Calculated properties

According to r2SCAN+U, VReF6 (P4/m) has a density of 4.77 g/cm³. According to GGA-PBEsol, L12 YPt3 (Pm-3m) has a density of states within about 0.2 eV of the Fermi level of 0.685 states/eV per atom, a mean Fermi velocity of 4.065 10⁵ m/s, a Drude plasma energy (mean over directions) of 5.042 eV and a resistivity times mean free path, ρλ (mean over directions) of 10.16 10⁻¹⁶ Ω m². At the r²SCAN level, Cr3As (Pm-3n) shows a magnetic moment of 0.00 μB/atom. According to r²SCAN, LiAlSi (F-43m) (at 5 GPa) has a volume of 16.1 Å³/atom. Measurements on LiAlSi (F-43m) at ambient pressure find a volume of 17.38 Å³/atom (diffraction). At the r²SCAN level, BeTe (F-43m) shows an electronic permittivity of 6.90. In experiments on it, the electronic permittivity is 6.9. According to r2SCAN+rVV10, SrCdSb2 (Imm2) has a magnetic moment of 0.00 μB/atom. According to GGA-PBEsol, InAl3Sb4 (R3m) has a transverse speed of sound in a polycrystal of 2.390 km/s and an elastic Debye temperature of 253.4 K. At the r²SCAN level, Pd5InGe (P4/mmm) shows a phonon-limited resistivity at 300 K along the best direction in r2SCAN of 6.81 μΩ cm, a ratio of the highest to the lowest resistivity by direction in r2SCAN of 1.12, a phonon-limited resistivity at 77 K by Ziman's formula in r2SCAN of 1.37 μΩ cm, a rise of the phonon-limited resistivity with temperature at 300 K in r2SCAN of 0.35 % per K, a Drude lifetime of the electrons at 300 K of 23.7 fs and a plasma energy in r2SCAN of 5.30 eV. According to r2SCAN+rVV10, TiCoZnAl (F-43m) has a volume of 13.0 Å³/atom. At the GGA-PBEsol level, zinc-blende ZnSe (F-43m) (+1.5% biaxial strain in the (001) plane) shows a longitudinal speed of sound in a polycrystal of 4.352 km/s, a transverse speed of sound in a polycrystal of 2.319 km/s and an elastic Debye temperature of 273.0 K. Measurements on unstrained ZnSe (F-43m) find a longitudinal speed of sound of 4.37 km/s and a transverse speed of sound of 2.46 km/s. Measurements on unstrained ZnSe (sphalerite, F-43m) find a Debye temperature of 278 K (0 K). At the optB86b-vdW level, RhOF (P63mc) shows a formation energy of -1.06 eV/atom. At the r2SCAN+U level, V2O3F (Cmcm) shows a formation energy of -2.67 eV/atom. According to r2SCAN+U, Fe2(SO4)2F3 (P-1) has a largest atomic moment of 4.04 μB, a magnetisation of 0.00 T and a lead of parallel spins over the best other order of -52.3 meV per magnetic atom. According to rev-vdW-DF2, CsSnP (P63mc) has a magnetic moment of 0.00 μB/atom. At the AM05 level, La2YLuO6 (P3m1) (-0.5% [0001] uniaxial strain) shows an electron effective mass of 1.04 m_e. According to GGA-PBEsol, In2NP (P-4m2) has an elastic constant C44 of 43.93 GPa, a Poisson's ratio (Hill average) of 0.328, a Vickers hardness (empirical estimate) of 5.360 GPa, a longitudinal speed of sound in a polycrystal of 4.933 km/s, a transverse speed of sound in a polycrystal of 2.497 km/s and an elastic Debye temperature of 306.9 K. At the GW (G0W0 from PBE) level, alpha-cristobalite-like CO2 (P41212) shows a computed smallest direct gap of 9.946 eV. According to r²SCAN, NaLiSr2F6 (P21/c) has a volume of 13.2 Å³/atom. According to LDA, Al3SbAs2 (I-4m2) (remark: without LO-TO splitting) has a highest zone-center phonon of 371 cm-1. At the r²SCAN level, YBe3Al2 (Cmmm) shows a magnetic moment of 0.00 μB/atom. According to r2SCAN+rVV10, AcSBr (F-43m) has a magnetic moment of 0.00 μB/atom. At the an independent-particle absorption spectrum (r2SCAN+rVV10, shifted to HSE06's gap) level, SnSb2Te3I2 (R-3m) shows a limiting solar efficiency of a film 100 nm thick of 24.4 %, a birefringence at 589 nm of 1.095, a refractive index at 589 nm of 4.99 and a computed height of the onset of absorption above the band gap of 0.15 eV. According to r2SCAN+U, CrF3 (I4132) has a magnetic moment of 0.75 μB/atom. At the r2SCAN+rVV10 level, Sr2NiO3Cl (P4/nmm) shows a volume of 15.0 Å³/atom.